First-principles data

Crystal & Symmetry & Case & Method & Result & experiment \\
\hline
CaNiF6 & R-3 & - & r²SCAN+U, harmonic & ratio of the lowest phonon gap's upper edge to its lower (1 if there is no gap) by r2SCAN+U 1.06; zero-point energy by r2SCAN+U 59.7 meV per atom; vibrational entropy at 298 K by r2SCAN+U 181.6 J/(mol K) & - \\
V3W & Fm-3m & - & PET-OMAD-S (machine-learned potential) & mean linear thermal expansion coefficient at 300 K 7.689 10⁻⁶/K; mean Grüneisen parameter at 300 K 1.600; heat capacity at constant pressure at 300 K 93.68 J/(mol K); entropy at 298.15 K 120.20 J/(mol K) & - \\
monoclinic TlRhSn$_2$S$_6$ & No. 12 & - & r²SCAN+rVV10, harmonic, at constant volume & harmonic heat capacity at 298 K by r2SCAN 226 J/(mol K) & - \\
monoclinic VSeS & No. 11 & double counting: fixed, kelvin: 600 & PBEsol+DMFT at 600 K with a fixed double counting & magnetic ions' share of the states at the poorer edge of the gap by DMFT, taken as 0 if there is no gap or a wide band sets it 0.0 %; electronic heat capacity coefficient by DMFT 17.4 mJ/(mol K²) & - \\
defect chalcopyrite zinc aluminum selenide (ZnAl2Se4) & - & - & PET-OMAD-S (machine-learned potential) & lowest optical phonon at the zone centre (negative if imaginary) 79.46 cm⁻¹; mean linear thermal expansion coefficient at 300 K 9.085 10⁻⁶/K; mean Grüneisen parameter at 300 K 0.697; heat capacity at constant pressure at 300 K 160.72 J/(mol K); entropy at 298.15 K 231.49 J/(mol K) & - \\
defect chalcopyrite mercury thiogallate (HgGa2S4) & - & - & DFT (PBEsol) & lowest optical phonon at the zone centre (negative if imaginary) 59.34 cm⁻¹; mean linear thermal expansion coefficient at 300 K 8.716 10⁻⁶/K; mean Grüneisen parameter at 300 K 0.636; heat capacity at constant pressure at 300 K 158.69 J/(mol K); entropy at 298.15 K 225.40 J/(mol K) & - \\
cubic NiSeS & No. 198 & double counting: fixed, kelvin: 600 & PBEsol+DMFT at 600 K with a fixed double counting & electronic heat capacity coefficient by DMFT 11.1 mJ/(mol K²) & - \\
cubic beryllium telluride (BeTe) & No. 216 & - & DFT (PBE) & mean linear thermal expansion coefficient at 300 K 7.961 10⁻⁶/K; mean Grüneisen parameter at 300 K 0.903; heat capacity at constant pressure at 300 K 41.74 J/(mol K); entropy at 298.15 K 53.18 J/(mol K) & linear thermal expansion coefficient = 7.66 10⁻⁶/K (zinc blende, 300 K) \\
hexagonal Zr$_5$Pb$_3$P & No. 193 & - & PBEsol, quasi-harmonic to first order, at constant pressure, with the electrons' part, if any & heat capacity at constant pressure at 300 K by PBEsol 219.6 J/(mol K) & - \\
hawleyite (cadmium sulfide) (CdS) & - & - & DFT (PBEsol) & mean Grüneisen parameter at 300 K 0.449; heat capacity at constant pressure at 300 K 46.32 J/(mol K); entropy at 298.15 K 72.50 J/(mol K) & CdS (P63mc): Grüneisen parameter = 0.49 (298 K), standard entropy = 72.2 J/(mol K) (298.15 K, evaluated table of thermochemical data); CdS (wurtzite, P63mc): heat capacity = 47.4 J/(mol K) (298 K) \\
trigonal Cr$_2$UO$_6$ & No. 162 & - & PET-OMat, quasi-harmonic to first order, at constant pressure (on a structure that the potential relaxed and DFT didn't) & heat capacity at constant pressure at 300 K by a learned potential 175.5 J/(mol K) & - \\
hexagonal GdScBe$_2$Si$_2$ & No. 187 & - & PBEsol, quasi-harmonic to first order, at constant pressure & heat capacity at constant pressure at 300 K by PBEsol 125.4 J/(mol K) & - \\
tetragonal ZnCdS$_2$ & No. 115 & - & DFT (PBEsol) & mean linear thermal expansion coefficient at 300 K 5.401 10⁻⁶/K; mean Grüneisen parameter at 300 K 0.653; heat capacity at constant pressure at 300 K 91.64 J/(mol K); entropy at 298.15 K 131.36 J/(mol K) & - \\
trigonal Na$_2$SrHgSb$_2$ & No. 156 & - & PBEsol, quasi-harmonic to first order, at constant pressure, with the electrons' part, if any & heat capacity at constant pressure at 300 K by PBEsol 151.2 J/(mol K) & - \\
tetragonal Tb$_3$Rh$_2$Pd$_2$In & No. 123 & - & a learned potential, quasi-harmonic to first order, at constant pressure, on a structure that the potential relaxed and DFT didn't & heat capacity at constant pressure at 300 K by a learned potential 199.2 J/(mol K) & - \\
zinc-blende gallium antimonide (GaSb) & - & - & DFT (PBEsol) & mean linear thermal expansion coefficient at 300 K 6.408 10⁻⁶/K; mean Grüneisen parameter at 300 K 0.724; heat capacity at constant pressure at 300 K 47.78 J/(mol K); entropy at 298.15 K 77.46 J/(mol K) & linear thermal expansion coefficient = 6.7 10⁻⁶/K (zincblende), Grüneisen parameter = 0.75 (high-temperature value, thermal expansion), heat capacity = 48.5 J/(mol K) (298.15 K), standard entropy = 75 J/(mol K) (zincblende, 298 K) \\